Computed values

Q: What does DFT-PBE give for layered LiRhO2 ((0001)-plane biaxial strain: -1%)?
A: The average volume per atom is 9.8 Å³/atom.

Q: What does HSE06+D3 give for BiCuSeBr2 [Pnma, No. 62]?
A: The theoretical E_gap is 1.34 eV.

Task: estimate the DFT (r2SCAN) result for L10 Ni2FeGa [I4/mmm, No. 139].
Answer: site magnetic moment (max.) 3.11 μB, net magnetization 1.04 T, magnitude of the spin polarisation of the Fermi-level density of states 71 % and energy of the lowest non-ferromagnetic order relative to the ferromagnetic state 36 meV per magnetic atom
In experiments on Ni2FeGa (orthorhombic martensite), the saturation moment per atom is 0.792 μB (5 K).

Task: estimate the DFT (r2SCAN) result for RbNdTi2O6 [P4/mmm, No. 123] (remark: 4f moments left out).
Answer: magnetic moment per atom 0.00 μ_B/atom

Task: estimate the r²SCAN+rVV10 result for O_N in orthorhombic KCNS (1-in-8 replacement).
Answer: net spin magnetic moment per cell 1 μB and largest local magnetic moment (spin contribution) 0.156 μB

Task: estimate the hybrid DFT (HSE06) result for Rb2TaSbO6 [P-6m2, No. 187].
Answer: theoretical direct gap Eg^dir 4.30 eV

Task: estimate the r²SCAN+rVV10 result for KMoO2(AsO4) [P-1].
Answer: magnetic moment per atom 0.00 μ_B/atom

Q: What does isotropic Eliashberg theory in PBEsol give for ordered SrSn0.25Si0.75 [Pmm2, No. 25]?
A: The superconducting critical temperature Tc from the isotropic Eliashberg equations is 0.0 K.

Q: What does SevenNet-0 (machine-learned potential) give for HfTi2C3 [P-3m1, No. 164]?
A: The frequency of the lowest Γ-point optical mode (negative values denote imaginary frequencies) is 131.9 cm-1.

Q: What does PBE linear response, mean field give for MnNiAs [P4/nmm, No. 129] (transition: Néel)?
A: The linear-response MFA antiferromagnetic transition temperature T_N is 828 K.

Q: What does DFT-PBEsol give for theta-tantalum(III) nitride (uniaxial ε_[0001] = +4.5%, ε⊥ = 0)?
A: The average DOS within approximately ±0.2 eV of the Fermi level is 0.034 states/eV per atom, the energy difference ΔE with respect to the unstrained lattice is 52.63 meV atom⁻¹ and the axial stress under uniaxial loading (tensile positive) is 33.69 GPa.

Task: estimate the DFT (r2SCAN) result for MgWO4 (magnesium wolframate) [I41/a, No. 88] (remark: without LO-TO splitting).
Answer: top zone-centre optical mode 905 cm-1
Experimentally, MgWO4 (P2/c) has a highest zone-centre phonon of 917 cm⁻¹ (Raman spectroscopy).

Task: estimate the DFT (LDA) result for Cu3Au-type HfIr3.
Answer: average volume per atom 14.9 Å³/atom
In experiments on it, the volume is 15.13 Å³/atom (diffraction).

Q: What does DFT-PBE give for GdPt [Fm-3m, No. 225]?
A: The E_f is -1.09 eV/atom.
Experimentally, GdPt (phase not stated) has a formation enthalpy of -218.6 kJ/mol (298 K, high temperature calorimetry).

Q: What does r²SCAN+rVV10 give for Rb2ZrF6 (rubidium hexafluorozirconate) [P-3m1, No. 164]?
A: The D_calc is 4.18 g/cc, the decomposition energy (negative if stable) is 15 meV atom⁻¹ and the cohesion energy is 5.15 eV/atom.

Q: What does optB88-vdW give for NiRu [R-3m]?
A: The average DOS within approximately ±0.2 eV of the Fermi level is 1.356 states/eV per atom and the average band velocity magnitude at EF is 3.644 10⁵ m/s.